First-principles data

crystal  space group  system  method  remark  result  expt.
orthorhombic Ba4AlSbO8  Cmmm  121Sb Mössbauer effect  r²SCAN  -  isomer shift against InSb (Sb) 7.89 mm/s; quadrupole coupling (Sb) 2.56 mm/s; field gradient Vzz (Sb) -5.83 ×10²¹ V/m²; field gradient's asymmetry (Sb) 0.04  -
zincite (ZnO)  -  complex of Si replacing Zn and a vacant O site (Si_Zn–Va_O)  HSE  -  metastable transition level above valence band (+3/+2) 1.19 eV; metastable transition level below conduction band (+3/+2) 1.34 eV  -
orthorhombic (HPOCl3)(AsF6)  Pnma  -  r²SCAN+rVV10  -  mean Bader basin volume (H) 1.1 Å³; mean Bader basin volume (As) 5.0 Å³; mean Bader basin volume (P) 4.7 Å³; mean Bader basin volume (O) 17.1 Å³; mean Bader basin volume (Cl) 29.7 Å³; mean Bader basin volume (F) 15.1 Å³  -
monoclinic Y13Co2  C2/m  -  r²SCAN  -  bulk modulus 42 GPa  -
YSn2  Cmcm  spin-orbit: if heavy  the Boltzmann equation for a metal (r²SCAN, scaled by Ziman's formula, with PBEsol's spin-orbit correction)  -  phonon-limited resistivity at 77 K by Ziman's formula in r2SCAN, with any correction for spin-orbit coupling 4.38 μΩ cm  -
L11 PdPt  R-3m  -  r²SCAN  -  bulk modulus 231 GPa  -
Cs3LaPu2Se6  C2/m  -  r²SCAN+rVV10  -  electrons per atom (filled shells, Cs 5p) 6.0; band centre from the valence band top (filled shells, Cs 5p) -9.01 eV; electrons per atom (filled shells, La 5d) 1.7; electrons per atom (filled shells, La 4f) 0.2; band centre from the valence band top (filled shells, La 4f) -1.66 eV; electrons per atom (filled shells, Pu 6d) 2.0  -
tetragonal VNiRhGa  I-4m2  -  r²SCAN + spin-orbit coupling  -  spin magnetisation 0.23 T  -
orthorhombic VOCl  Pmmn  ultrathin sheet, 1 layer  rev-vdW-DF2  -  density of states within about 0.2 eV of the Fermi level 0.788 states/eV per atom; spin polarisation near the Fermi level 100 %; largest spin moment on one atom 1.872 μB  -
monoclinic Hg3VS2F6  C2/m  at 300 K  r²SCAN+U+rVV10  -  cubic forces at classical thermal displacements percent of harmonic 19; four phonon percent of heat carrying phonons scattering 24; tunnelling percent of conductivity 17  -
borcarite Ca4Mg[B4O6(OH)6](CO3)2  -  -  r²SCAN+rVV10  -  energy above hull 32 meV/atom; cohesive energy 5.67 eV/atom; density 2.82 g/cm³  density 2.77 g/cm³ (borcarite)
Na2Ti3O7  P21/m  (100) surface  band alignment in G0W0 (on r²SCAN's bands)  -  surface ionisation energy by G0W0 at the most stable face 6.41 eV; surface electron affinity by G0W0 1.10 eV  -
YNiAs  P-6m2  -  r²SCAN  -  width of hyperbolic range 0.00 eV; mean interband ε2 from 800 to 2500 nm 12  -
monoclinic C5H9N9  P21/m  -  r²SCAN+rVV10  -  electrons per atom (filled shells, C 2p) 2.7; band centre from the valence band top (filled shells, C 2p) -5.82 eV; electrons per atom (filled shells, H 1s) 0.7; band centre from the valence band top (filled shells, H 1s) -5.69 eV; electrons per atom (filled shells, N 2p) 3.0; band centre from the valence band top (filled shells, N 2p) -4.66 eV  -
cubic KLi3Pa4O12  Im-3  -  r²SCAN  -  formation energy -3.33 eV/atom  -
B1 SrSe  -  -  r²SCAN  -  density 4.48 g/cm³; cohesive energy 4.54 eV/atom  density 4.54 g/cm³, cohesive energy 776 kJ/mol, or 4.02 eV per atom (heats of formation)
cubic MgZrIrIn  F-43m  Sn replacing In (Sn_In)  r²SCAN with HSE06 band edges  -  transition level above valence band (+1/0) 1.09 eV; transition level below conduction band (+1/0) 0.01 eV  -
hexagonal PdS  P63/mmc  +2% biaxial strain in the (0001) plane, other dimensions held  GGA-PBEsol  doubtful  mean Fermi velocity 3.594 10⁵ m/s  -
hexagonal Y2Pt7Ga12  P-6  -  r²SCAN  -  resistivity times mean free path along worst axis 72.7 ×10⁻¹⁶ Ω m²  -
MgO2  Pa-3  +1.5% uniaxial strain along [001]  AM05  -  lowest optical phonon at the zone centre (negative if imaginary) 216.5 cm⁻¹  -
olivine Mg2SiO4  -  -  revTPSS  -  volume 10.5 Å³/atom  volume 10.37 Å³/atom (295 K, diffraction)
LaVSn3  P63/mmc  -  r²SCAN  -  plasma frequency 0.75 eV; rms Fermi velocity 3.07 ×10⁵ m/s; resistivity times mean free path 299 ×10⁻¹⁶ Ω m²; lowest plasma frequency 0.64 eV; highest plasma frequency 0.80 eV; resistivity times mean free path along best axis 254 ×10⁻¹⁶ Ω m²  -
monoclinic Mn2Ga2Ge  C2/m  -  r²SCAN  -  elastic constant (C11) 123 GPa; elastic constant (C12) 55.0 GPa; elastic constant (C13) 11.5 GPa; elastic constant (C22) 141 GPa; elastic constant (C23) 17.9 GPa; elastic constant (C33) 208 GPa  -
orthorhombic MnCrO4  Cmcm  -  r²SCAN+U  -  mean Bader charge (Mn) 1.69 e; mean Bader charge (Cr) 2.19 e; mean Bader charge (O) -0.97 e  -